DFT results

MnP-type PdSi (space group Pnma) was studied in r²SCAN, where its a equals 5.569 Å, its b-axis lattice constant equals 3.454 Å, its lattice constant c equals 6.139 Å, its density equals 7.565 g/cm^3, its ⟨d_NN⟩ equals 2.437 Å and its min. Pd–1NN distance equals 2.437 Å. When it is measured, a = 5.65, b = 3.4, c = 6.15 Å (powder, X-ray diffraction, on the paper's own axes) and the density is 7.69 g/cm³. Within GGA-PBEsol, Pr2Fe2O3Se2 (space group I4/mmm) (-1.5% biaxial strain in the (001) plane) is found to have an a of 3.879 Å, a lattice constant c of 18.14 Å, a density of 7.295 g/cm^3, a ⟨d_NN⟩ of 2.249 Å, a min. Pr–1NN distance of 2.294 Å and a maximum first-shell Pr–neighbour separation r_max of 2.294 Å. When unstrained Pr2Fe2O3Se2 (I4/mmm) is measured, a = 4.047 Å (powder X-ray diffraction). zinc-blende CuBr was studied in vdW-DF2, where its a equals 5.934 Å. Experimentally, it has a = 5.69 Å (γ, 298 K). Within r²SCAN, Cd substituting for In in LaZnIn (space group P63mc) (1 in 8) is found to have an a of 4.765 Å, a lattice constant c of 7.879 Å, a ⟨d⟩ from the doped site to its 3 NNs of 2.792 Å and a volumetric strain based on volume per atom of 0.087 %. Within r²SCAN, a S-for-O substitution (S_O) (site 2 of 3) in CsLi2H3O3 (space group P2_1/m, #11) (on 1 of 12 sublattice sites) is found to have an a of 6.329 Å, a b-axis lattice constant of 5.443 Å, a lattice constant c of 6.559 Å, an average distance from the dopant atom to the nearest neighboring atom of 2.070 Å and a volumetric strain based on volume per atom of 5.471 %. LaH2Br (space group C2/m, #12) was studied in HSE06+D3, where its a equals 6.964 Å, its b-axis lattice constant equals 4.022 Å, its lattice constant c equals 10.94 Å, its density equals 4.898 g/cm^3, its ⟨d_NN⟩ equals 2.523 Å and its average bond length from Br to its 7 closest atoms equals 3.110 Å. MnCoB2 (space group Pmc2_1, #26) (at a pressure of 4 GPa) was studied in GGA-PBEsol, where its a equals 2.986 Å, its b-axis lattice constant equals 3.939 Å, its lattice constant c equals 5.248 Å, its density equals 7.289 g/cm^3, its ⟨d_NN⟩ equals 1.949 Å and its min. Co–1NN distance equals 2.077 Å. Within HSE, orthorhombic SnS (space group Pnma, #62) (-1.5% equibiaxial strain in (001)) is found to have an a of 11.23 Å, a b-axis lattice constant of 3.905 Å, a lattice constant c of 4.585 Å, a density of 4.981 g/cm^3, a ⟨d_NN⟩ of 2.627 Å and a min. Sn–1NN distance of 2.627 Å. Experimentally, SnS (orthorhombic, Pnma) has a = 4.329 Å (a, setting, XRD, on the paper's own axes). Experimentally, unstrained SnS (orthorhombic, Pnma) has a density of 5.22 g/cm³ (298 K). Within r²SCAN, Y2NiAl4Si2 (space group C2/m, #12) is found to have an a of 5.799 Å, a b-axis lattice constant of 5.799 Å and a lattice constant c of 10.02 Å. Within r²SCAN, Sr4PdAu3 (space group Pmm2, #25) is found to have an a of 4.315 Å, a b-axis lattice constant of 4.670 Å, a lattice constant c of 11.52 Å, a density of 7.493 g/cm^3, a ⟨d_NN⟩ of 3.072 Å and a min. Au–1NN distance of 2.873 Å. Within r2SCAN+D3(BJ), a S-for-Se substitution (S_Se) (site 1 of 4) in 4H(a)-TaSe2 (on 1 of 24 sublattice sites) is found to have an a of 3.442 Å, a lattice constant c of 25.62 Å, a ⟨d⟩ from the doped site to its 3 NNs of 2.465 Å and a volumetric strain based on volume per atom of -0.399 %. ScHfRhZn (space group P4mm) was studied in r²SCAN, where its a equals 3.258 Å and its lattice constant c equals 6.614 Å. bandylite (H4CuBO4Cl) was studied in r²SCAN, where its a equals 6.131 Å and its lattice constant c equals 5.666 Å. As measured, it has a = 6.14, c = 5.55 Å (bandylite). Ga4Te3Se (space group P3m1) (at 6 GPa) was studied in r2SCAN+D3(BJ), where its a equals 3.861 Å, its lattice constant c equals 15.60 Å, its density equals 6.109 g/cm^3, its ⟨d_NN⟩ equals 2.459 Å, its min. Te–1NN distance equals 2.581 Å and its maximum first-shell Te–neighbour separation r_max equals 2.585 Å. Hf2WSi3C6 (space group P3m1, #156) was studied in r²SCAN, where its a equals 3.260 Å and its lattice constant c equals 16.39 Å. Within r²SCAN, La2Y2Sc2O9 (space group Cm, #8) is found to have an a of 18.28 Å, a b-axis lattice constant of 3.880 Å and a lattice constant c of 6.164 Å. Ca2MgPAs (space group Cmc21) was studied in r²SCAN, where its a equals 4.220 Å, its b-axis lattice constant equals 15.95 Å, its lattice constant c equals 7.294 Å, its density equals 2.845 g/cm^3 and its ⟨d_NN⟩ equals 2.709 Å. Within r²SCAN, TiMnRhSn (space group F-43m, #216) is found to have an a of 6.173 Å, a density of 9.160 g/cm^3 and a ⟨d_NN⟩ of 2.673 Å. Pt3Au2 (space group R-3m) was studied in r²SCAN, where its a equals 2.812 Å, its lattice constant c equals 35.28 Å, its density equals 20.20 g/cm^3, its ⟨d_NN⟩ equals 2.808 Å, its min. Pt–1NN distance equals 2.802 Å and its maximum first-shell Pt–neighbour separation r_max equals 2.875 Å. InPO4 (space group I-4, #82) was studied in HSE, where its a equals 5.282 Å, its lattice constant c equals 7.785 Å, its density equals 3.208 g/cm^3 and its ⟨d_NN⟩ equals 1.612 Å. When InPO4 (orthorhombic, Cmcm) is measured, the density is 4.9 g/cm³ (298 K). SrCaTe4 (space group P4/nbm) was studied in r²SCAN, where its a equals 6.975 Å and its lattice constant c equals 8.247 Å. Al substituting for Pt in Ta5VPt2 (space group P-4m2) (1 in 8) was studied in r²SCAN, where its a equals 5.133 Å, its lattice constant c equals 5.071 Å, its ⟨d⟩ from the doped site to its 12 NNs equals 2.821 Å and its volumetric strain based on volume per atom equals -0.196 %. Within r²SCAN, HfPtZn (space group Cmcm) is found to have an a of 4.324 Å, a b-axis lattice constant of 9.035 Å, a lattice constant c of 5.232 Å, a density of 14.26 g/cm^3 and a ⟨d_NN⟩ of 2.691 Å. Within r²SCAN, RhPd5 (space group Cmmm) is found to have an a of 3.892 Å, a b-axis lattice constant of 11.69 Å, a lattice constant c of 3.881 Å, a density of 11.94 g/cm^3, a ⟨d_NN⟩ of 2.735 Å and a shortest interatomic distance of 2.731 Å.